Computed values

formula; space group; case; theory; remark; result; experimental value
tetragonal In2NiMg2; I4_1/amd, no. 141; -; r2SCAN; -; "CIELAB lightness L* 86; CIE a* 0.00; CIE 1976 b* coordinate 0.00; C* value in CIELAB color space 1"; -
fcc Ir; -; no spin; r2SCAN; -; "ρ 22.47 g/cm3; atomisation energy per atom 7.12 eV atom⁻¹; N(EF) 0.873 per eV per atom"; Ir (Fm-3m): density = 22420 kg/m³ (at STP), cohesive energy = 159 kcal/mol, or 6.89 eV per atom (300 K)
orthorhombic MnAgLa2Se5; Cmcm, no. 63; -; r2SCAN; -; "Ag 4d PDOS at EF (states/eV/Ag atom) 0.21; La 5d PDOS at EF (states/eV/La atom) 0.072; La 4f PDOS at EF (states/eV/La atom) 0.038; Mn 3d PDOS at EF (states/eV/Mn atom) 0.26; Se 4p PDOS at EF (states/eV/Se atom) 0.33"; -
orthorhombic AuMnTlS2; Cmme, no. 67; -; r2SCAN; -; "E above hull 22 meV atom⁻¹; atomisation energy per atom 3.56 eV atom⁻¹; ρ 7.39 g/cm3; E_form (SOC) -0.593 eV atom⁻¹"; -
orthorhombic SnPbCd2Cs4; Amm2, no. 38; -; HSE06; -; theoretical VBM–CBM gap 0.6 eV; -
SrTa2O6(100) (Pnma) deposited on CdZnTe2(100) (P-4m2) [zincblende (110)], lattice match 2; -; -; r2SCAN+rVV10; -; "work of interfacial separation 0.431 J/m^2; shortest nearest-neighbour distance across the interface 2.20 angstrom; interfacial dipole shift -0.884 eV"; -
VxTi1−xN (x = 0.75); Fm-3m, no. 225; random solid solution; r2SCAN; -; "alloy mixing energy E_mix -12.5 meV atom⁻¹; regular-solution coefficient of the mixing energy -0.133 eV per shared site; ρ 5.85 g/cm3; departure of the cell volume from Vegard's law (positive if larger) 0.6 %"; -
cubic ZnMn4Ta; F-43m, no. 216; neutral Zn on the Ta site (Zn_{Ta}), 24-atom cell; LDA; doubtful; "density of electronic states g(E) within roughly 0.4 eV on either side of the Fermi level 1.319 states/eV per atom; total spin moment per cell 1.187 Bohr magnetons; maximum site-projected spin moment 0.147 Bohr magnetons"; -
tetragonal HfCs3F8; I-42m, no. 121; -; r2SCAN; -; V/N 20 A^3/atom; -
monoclinic Pd5Ag3; Cm, no. 8; -; HSE06; doubtful: it includes the strain energy of another functional's geometry; E_form -0.1 eV atom⁻¹; -
tetragonal ordered GaAs0.25P0.25Sb0.5; I-4, no. 82; -; LDA; -; V/N 24 A^3/atom; -
tetragonal Tl6SI4; P4/mnc, no. 128; -; revPBE+D3; -; E_form -0.6 eV atom⁻¹; formation enthalpy = -595 kJ/mol, or -0.561 eV per atom (at 298 K, by electromotive force measurements)
NaMnBrF2; P21/m; -; HSE06; -; highest Mn on-site moment magnitude within atom-centered spheres 4.14 Bohr magnetons; -
monoclinic SnMgPAs; Cc, no. 9; -; PBEsol; -; CBM effective mass 0.09 mₑ; -
cubic Sc6Mg2N; Fm-3m, no. 225; -; PET-MAD-S 1.6 (machine-learned potential); -; "GH 34.39 GPa; Young's modulus E in the Hill approximation 88.15 GPa; elastic stiffness constant C11 87.86 GPa; elastic stiffness constant C12 56.90 GPa; elastic stiffness constant C44 58.22 GPa; Poisson's ratio (Hill) 0.281"; -
orthorhombic Os2V2H3; Pbam, no. 55; -; r2SCAN; -; theoretical VBM–CBM gap 0.0 eV; -
Na3NiRh3S8; R-3m; -; HSE06; -; theoretical VBM–CBM gap 1.3 eV; -
orthorhombic VPaKO4; Imma, no. 74; -; r2SCAN+U; -; "average Bader volume of K 19.5 Å^3; average Bader volume of Pa 17.0 Å^3; average Bader volume of V 11.6 Å^3; average Bader volume of O 15.6 Å^3"; -
hexagonal V4C2SbAs; P-6m2, no. 187; -; r2SCAN; -; "principal EFG component Vzz at the C site 0.29 ×10²¹ V/m²; EFG asymmetry parameter η at the C site 0.00; principal EFG component Vzz at the Sb site -25.6 ×10²¹ V/m²; EFG asymmetry parameter η at the Sb site 0.00; Sb quadrupolar coupling magnitude 337 MHz; highest nuclear quadrupole resonance frequency of antimony 101 MHz"; -
Ba2PtZn7; P-4m2; -; r2SCAN; -; "occupation n_5p per Ba atom 6.0; barium 5p band centre (filled states only, Fermi level at zero) -13.53 eV; occupation n_5d per Pt atom 9.5; platinum 5d band centre (filled states only, Fermi level at zero) -2.91 eV; occupation n_3d per Zn atom 10; zinc 3d band centre (filled states only, Fermi level at zero) -7.37 eV"; -
rhombohedral RuCu3O6; R-3, no. 148; -; r2SCAN; -; "largest atomic magnetic moment 1.20 Bohr magnetons; magnetization 0.12 T; spin polarization ratio at the Fermi energy (absolute value) 93 %; ferromagnetic stabilization energy relative to the lowest competing magnetic order 33 meV per magnetic atom"; -
MnP-type WP; Pnma; +2% biaxial strain in the (010) plane; PBEsol; -; "density of electronic states g(E) within roughly 0.2 eV on either side of the Fermi level 0.487 states/eV per atom; strain energy per atom 17.07 meV atom⁻¹; average in-plane stress (tensile positive) 9.149 GPa"; -
amorphous As20Sb11Te69; -; -; r2SCAN with HSE06's shift; a learned potential made the glass; n(1550 nm) 4.820; -
Sc2Rh4GeSi; Amm2; -; r2SCAN; -; "average Bader volume of Sc 10.0 Å^3; average Bader volume of Rh 18.9 Å^3; average Bader volume of Ge 14.2 Å^3; average Bader volume of Si 11.8 Å^3"; -